InGa4N5 in I-4, compare: mixture; GGA-PBEsol; PBEsol band gap: 1.14 eV; vs experiment: InGa4N5 (alloy, P63mc): band gap = 2.66 eV (film, 45 nm, band-edge photoluminescence peak)